NaGaTa(PO$_4$)$_3$ in R3c
functional: r2SCAN
Na-site V$_{zz}$: -0.95 ×10²¹ V/m²
asymmetry parameter η of the Na EFG tensor: 0.00
size of the Na NMR quadrupolar coupling C$_Q$: 2.38 MHz
position of the highest-frequency peak in the sodium NQR spectrum: 1.19 MHz
Ga-site V$_{zz}$: 0.20 ×10²¹ V/m²
asymmetry parameter η of the Ga EFG tensor: 0.00

C$_3$H$_4$Cl$_2$CuN$_2$S in P2$_1$/c
functional: r2SCAN+rVV10
magnetization M: 0.0 μB/atom

NiAsSe in P2$_1$3
functional: HSE06
calculated VBM–CBM gap: 0.0 eV

CrPt2Pd in P4/mmm
functional: vdW-DF-cx
cell volume per atom: 14 A^3/atom

Li$_2$CdW$_2$O$_8$ in P$\bar{1}$
functional: r2SCAN
occupation n_4d per Cd atom: 9.9
mean energy of the filled cadmium 4d states measured from the valence band edge: -6.24 eV
occupation n_5d per W atom: 3.1
mean energy of the filled tungsten 5d states measured from the valence band edge: -4.27 eV
occupation n_2p per O atom: 4.9
mean energy of the filled oxygen 2p states measured from the valence band edge: -2.60 eV

GaRuO$_4$ in P$\bar{4}$2$_1$m
functional: HSE06
calculated direct band gap: 1.65 eV
density: 6.34 g cm⁻³
signed distance to the hull of all other phases (positive above): 62 meV atom⁻¹

Na$_4$TlRh$_3$O$_8$ in R$\bar{3}$m
functional: r2SCAN shifted to the HSE06 gap
refractive index perpendicular to the c axis at 589 nm: 2.51
n$_c$(589 nm): 2.10

Li$_5$TaO$_5$ in C2/m, O interstitial (O$_{\mathrm{i}}$)
functional: HSE06
charge-state transition level (+2/+1) referenced to the VBM: 0.92 eV
charge-state transition level (+2/+1) under the CBM: 4.44 eV
charge-state transition level (+1/0) referenced to the VBM: 1.11 eV
charge-state transition level (+1/0) under the CBM: 4.26 eV
charge-state transition level (0/-1) referenced to the VBM: 1.55 eV
charge-state transition level (0/-1) under the CBM: 3.82 eV

AgSbF$_6$ in P$\bar{3}$1c
functional: r2SCAN
conduction-band effective mass: 0.63 m_0

CdCl$_2$ in R$\bar{3}$m
functional: HSE06@PBE
calculated minimum direct band gap: 4.985 eV
measured: band gap = 6.4 eV (single crystal, near-normal-incidence reflectance)

C2H12BI3N2 in P21/m
functional: r2SCAN+rVV10
E$_{hull}$: 112 meV atom⁻¹
energy of cohesion: 3.50 eV/atom
density: 2.81 g cm⁻³
SOC-corrected formation energy: -0.311 eV/atom

LaHgSbO in P4/nmm, on the lattice of LaHgAsO
functional: HSE06
lowest Γ-point phonon frequency excluding acoustic modes (imaginary reported as negative): 51.04 1/cm